Simulation summary

## Li2NiW2O8 in P-1
r2SCAN+U results
averaged Li self-IFC: 57 N/m
averaged Ni self-IFC: 176 N/m
averaged W self-IFC: 805 N/m
averaged O self-IFC: 268 N/m

## K6O2Se in P-31m
hybrid DFT (HSE06) results
calculated minimum vertical band gap: 1.935 eV

## Hg(NO3)(OH) in P21/c, electrons
r2SCAN with spin–orbit coupling results
absolute Seebeck coefficient S(T = 600 K) at doping level N = 1e+18 cm⁻³: -535 μV K⁻¹
absolute Seebeck coefficient S(T = 600 K) at doping level N = 1e+19 cm⁻³: -338 μV K⁻¹
absolute Seebeck coefficient S(T = 600 K) at doping level N = 1e+20 cm⁻³: -157 μV K⁻¹
absolute Seebeck coefficient S(T = 600 K) at doping level N = 1e+21 cm⁻³: -43 μV K⁻¹

## Ca2Co6P5 in I4/mmm, (001) slab, terminated by half a plane of Ca, with P, 2 Co and P beneath
DFT (r2SCAN) results
work function: 1.99 eV

## RbTl5Br6 in C2/m
r2SCAN+rVV10 results
B/G: 3.13
longitudinal sound velocity: 2.23 km s⁻¹
transverse sound velocity: 1.06 km s⁻¹
average sound velocity: 1.19 km s⁻¹
characteristic Debye temperature Θ: 106 K
amorphous limit of the lattice thermal conductivity: 0.22 W/mK

## CaPtSi3 in I4mm
DFT (r2SCAN) results
average energy of a set of vacancies: 1.40 eV

## WCu4 in I4/m
DFT (PBEsol) results
calculated energy gap: 0.00 eV

## Na2La2Ti2SiO10 in I4/mmm
DFT (r2SCAN) results
ΔE_f: -3.21 eV atom⁻¹

## BaCa2Ga2 in I4/mmm
DFT (r2SCAN) results
absorption cross section per unit volume of a small sphere in water from 400 to 700 nm: 27 μm²/μm³
absorption cross section per unit volume of a small sphere in water from 700 to 1350 nm: 8.3 μm²/μm³

## ZnTaO3F in P-1, S substitutional on F (SF)
r2SCAN with HSE06 band edges results
remark: further charges may be stable
no. of unpaired e⁻ (charge +3): 0.00
no. of unpaired e⁻ (charge 0): 1
no. of unpaired e⁻ (charge -1): 0.00

## Na2In2GeSe6 in Cc, using the r2SCAN-rVV10 relaxed structure
r2SCAN0 results
calculated energy gap: 3.28 eV
measured: band gap = 2.47 eV (monoclinic)

## C15 HfV2 in Fd-3m
optB86b-vdW results
polycrystalline shear modulus G: 2.86 GPa
Young's modulus (isotropic average): 8.53 GPa
isotropic Poisson's ratio: 0.491
elastic tensor component C11: 159 GPa
elastic tensor component C12: 150 GPa
elastic tensor component C13: 150 GPa
measured: Poisson's ratio = 0.37 (300 K, ultrasonic), C11 = 128 GPa (Laves C15, 200 K), C12 = 102 GPa (Laves C15, 200 K)